Calculated properties

- RhIn2Sn in P42/mnm: r²SCAN+rVV10 magnetization M 0.00 μB per atom
- triclinic C6H4AgN5 in P-1, (021)-oriented surface, terminated by H over AgCNH2: r²SCAN+rVV10 isotropic part of the surface stress tensor (positive for tension) 0.0 N/m
- VAu4 in I4/m: r²SCAN bulk modulus 145 GPa
- rhombohedral barium metatitanate in R3m, -2.4% uniaxial strain along [1-100]: PET-OMat-S+D3(BJ) (machine-learned potential) atomic volume 13.0 Å3/atom [experiment: unstrained BaTiO3 (R3m): volume = 12.83 Å³/atom (diffraction)]
- Fm-3m MgO(100) on I-42d ZnGeP2(110): r²SCAN+rVV10 with HSE06 band edges VBO (film − the substrate) -1.10 eV, CBO (film − the substrate) 3.73 eV
- NaLiTe in Pnma: r²SCAN+rVV10 mass-specific isochoric heat capacity at 298 K 0.442 kJ/(kg K)
- anti-ReO3-type trisodium nitride: r²SCAN+rVV10 electronic DOS at the Fermi energy 0.11 per eV per atom
- tetragonal La2ZnAl7 in P4mm: r²SCAN second-order elastic constant C11 105 GPa, second-order elastic constant C12 51.1 GPa, second-order elastic constant C13 59.6 GPa, second-order elastic constant C33 124 GPa, second-order elastic constant C44 48.3 GPa, second-order elastic constant C66 48.8 GPa
- La2NBr2 in P-3m1: MACE-MPA-0 (machine-learned potential) (remark: doubtful: it includes the strain energy of another functional's geometry) enthalpy of formation -1.79 eV atom⁻¹
- tetragonal Ru3PtGeSi3 in P4mm: AM05 (remark: doubtful: it includes the strain energy of another functional's geometry) enthalpy of formation -0.51 eV atom⁻¹
- V14CrIr in Cmmm: r²SCAN electronic DOS at the Fermi energy 1.17 per eV per atom
- Pm5SmN6 in C2/m: r²SCAN atomic volume 16.5 Å3/atom
- tetragonal La2Pd3AlSn4 in P-4m2: r²SCAN electric field gradient (EFG) V_zz at lanthanum nuclei 6.89 ×10²¹ V/m², La-site field-gradient asymmetry parameter 0.22, absolute value of the nuclear quadrupole coupling constant of lanthanum 34.3 MHz, maximum lanthanum nuclear quadrupole resonance (NQR) frequency 7.31 MHz, electric field gradient (EFG) V_zz at aluminum nuclei -1.40 ×10²¹ V/m², Al-site field-gradient asymmetry parameter 0.00
- Heusler Co2TiAl in Fm-3m: r²SCAN Co 3d projected DOS at the Fermi level (states/eV per Co atom) 0.23, Ti 3d projected DOS at the Fermi level (states/eV per Ti atom) 0.28, Al 3p projected DOS at the Fermi level (states/eV per Al atom) 0.16
- silicon yttrium aluminum oxynitride glass (Si0.85Y0.09Al0.06O1.023N0.601): r²SCAN+rVV10 (remark: a learned potential made the glass) electronic dielectric constant ε_el 3.08, static permittivity ε_s 6.92
- tetragonal TiGeO4 in I-4m2, +2.4% biaxial strain in the (001) plane, other dimensions held: PET-OMAD-S+D3(BJ) (machine-learned potential) ΔE vs. the undeformed cell 16.90 meV/atom, average in-plane stress (σ_xx + σ_yy)/2 (tensile > 0) 9.694 GPa